{"compound": "coesite (SiO2)", "space_group": "C2/c", "system": "+2% biaxial strain in the (100) plane", "method": "r2SCAN", "a [Å]": 7.130, "b-axis lattice constant [Å]": 12.65, "c [Å]": 7.280, "volumetric mass density [g/cm3]": 2.814, "average nearest-neighbor distance [Å]": 1.618, "minimum first-shell distance around Si [Å]": 1.615, "lab value": "SiO2 (coesite (monoclinic), C2/c): a = 7.136, b = 12.369, c = 7.174 Å (single crystal, single-crystal X-ray diffraction, on the paper's own axes); unstrained SiO2 (α tridymite, C2/c): density = 2270 kg/m³, or 2.27 g/cm³"}
{"compound": "wurtzite-stannite Cu2MgS4Si", "system": "Ta on the Mg site (Ta_Mg), 1 in every 4 substituted", "method": "HSE06", "a [Å]": 7.563, "b-axis lattice constant [Å]": 6.482, "c [Å]": 6.188, "average bond length at the dopant site (4 nearest neighbors) [Å]": 2.420, "per-atom volume change ΔV/V0 [%]": -0.073}
{"compound": "As2O2S", "space_group": "No. 1", "method": "HSE06+D3", "a [Å]": 9.997, "b-axis lattice constant [Å]": 4.466, "c [Å]": 5.056, "volumetric mass density [g/cm3]": 3.492, "average nearest-neighbor distance [Å]": 1.887}
{"compound": "NaO12SbV4", "space_group": "No. 2", "system": "(001)-plane biaxial strain: +3%", "method": "PBEsol", "a [Å]": 5.541, "b-axis lattice constant [Å]": 7.374, "c [Å]": 7.160, "volumetric mass density [g/cm3]": 3.351, "average nearest-neighbor distance [Å]": 1.776, "minimum first-shell distance around Sb [Å]": 2.209}
{"compound": "AlCuNi", "space_group": "No. 63", "method": "r2SCAN", "a [Å]": 3.066, "b-axis lattice constant [Å]": 11.84, "c [Å]": 3.860, "volumetric mass density [g/cm3]": 7.074, "average nearest-neighbor distance [Å]": 2.467, "minimum first-shell distance around Ni [Å]": 2.467}
{"compound": "AuNi5Te8", "space_group": "I-4m2", "system": "Pt substituting for Ni (4-fold site), 1 in 10", "method": "r2SCAN", "a [Å]": 7.708, "c [Å]": 10.90, "average bond length at the dopant site (4 nearest neighbors) [Å]": 2.614, "per-atom volume change ΔV/V0 [%]": 1.206}
{"compound": "C12H10Cl2HgN2O4", "space_group": "P-1", "method": "HSE06+D3", "a [Å]": 3.855, "b-axis lattice constant [Å]": 6.380, "c [Å]": 14.72, "volumetric mass density [g/cm3]": 2.436, "average nearest-neighbor distance [Å]": 1.260, "minimum first-shell distance around N [Å]": 1.325, "lab value": "a = 3.83, b = 6.563, c = 14.583 Å (single crystal, 298 K, single-crystal X-ray diffraction, on the paper's own axes)"}
{"compound": "zirconium triselenide", "space_group": "No. 63", "method": "r2SCAN+D3(BJ)", "a [Å]": 5.426, "b-axis lattice constant [Å]": 19.09, "c [Å]": 3.759, "volumetric mass density [g/cm3]": 5.597, "average nearest-neighbor distance [Å]": 2.540, "minimum first-shell distance around Zr [Å]": 2.732}
{"compound": "chromium(III) oxychloride", "space_group": "No. 59", "method": "vdW-DF3-opt2", "a [Å]": 3.159, "b-axis lattice constant [Å]": 3.853, "c [Å]": 7.683, "lab value": "a = 3.179 Å (on the paper's own axes)"}
{"compound": "ordered Ge1.5Si1.5C", "space_group": "No. 160", "method": "r2SCAN", "a [Å]": 3.527, "c [Å]": 35.57, "volumetric mass density [g/cm3]": 4.240, "average nearest-neighbor distance [Å]": 2.107}
{"compound": "ZrPdNiSn", "space_group": "F-43m", "system": "Nb substituting for Zr, 1 in 8", "method": "r2SCAN", "a [Å]": 6.438, "average bond length at the dopant site (8 nearest neighbors) [Å]": 2.667, "per-atom volume change ΔV/V0 [%]": -0.373}
{"compound": "AlNiRuTi", "space_group": "No. 47", "method": "r2SCAN", "a [Å]": 3.094, "b-axis lattice constant [Å]": 4.082, "c [Å]": 4.190}
{"compound": "BiIn4S3", "space_group": "No. 139", "system": "under 3 GPa", "method": "r2SCAN", "a [Å]": 5.774, "c [Å]": 11.28, "volumetric mass density [g/cm3]": 6.748, "average nearest-neighbor distance [Å]": 2.772, "minimum first-shell distance around In [Å]": 2.670, "largest In–ligand distance in the first coordination shell [Å]": 2.971}